Simulation summary

When hexagonal ZrNi7 in #187 (fixed NbNi7 cell) is calculated with GGA-PBEsol, the theoretical VBM–CBM gap is 0.00 eV. When monoclinic ZnInBrCl2 in #11 is calculated with HSE, the theoretical VBM–CBM gap is 3.81 eV. We ran MS2 on trigonal Ge3Sn8C in #156 (ε_biax = +1.5% in the (0001) plane) and found that its theoretical VBM–CBM gap is 0.00 eV. We ran HSE on triclinic C18H20B2F6MnN12Sb in #2 and found that its theoretical VBM–CBM gap is 3.53 eV. We ran HSE on monoclinic Ba6Te3SeS2 in #12 and found that its theoretical VBM–CBM gap is 2.35 eV. When tetragonal Ti2Ge2O5 in #115 is calculated with r2SCAN+U, the theoretical VBM–CBM gap is 0.00 eV. We ran HSE on tetragonal CuSnAs2 in #122 and found that its theoretical VBM–CBM gap is 0.00 eV. When trigonal Pd3PtIn2Te6 in #164 is calculated with r2SCAN+rVV10, the theoretical VBM–CBM gap is 0.00 eV. When orthorhombic C8H10 in #61 (-4.5% (100) biaxial strain, out-of-plane dimension fixed) is calculated with non-SCC DFTB+LJ (tight binding), the theoretical VBM–CBM gap is 8.05 eV. We ran r²SCAN on tetragonal Ca4ZnO5 in #79 and found that its theoretical VBM–CBM gap is 3.88 eV. When monoclinic YScO2Te in #11 is calculated with HSE, the theoretical VBM–CBM gap is 2.04 eV. We ran evGW@r2SCAN on tetragonal Ge2Sn3ZnO6 in #99 (under 2 GPa pressure) and found that its theoretical VBM–CBM gap is 1.01 eV. In experiments on BiNbO4 (P-1), the optical gap is 3.36 eV (at an unstated temperature, by diffuse reflectance, on a polycrystal). When triclinic BiNbO4 is calculated with HSE, the theoretical VBM–CBM gap is 3.84 eV. We ran r2SCAN+rVV10 on orthorhombic LiPaSnSe4 in #74 and found that its theoretical VBM–CBM gap is 0.62 eV. We ran HSE on cubic TbTl3 in #221 (remark: not the ground state) and found that its theoretical VBM–CBM gap is 0.00 eV. When rhombohedral Lu3AlO6 in #148 is calculated with HSE, the theoretical VBM–CBM gap is 6.09 eV.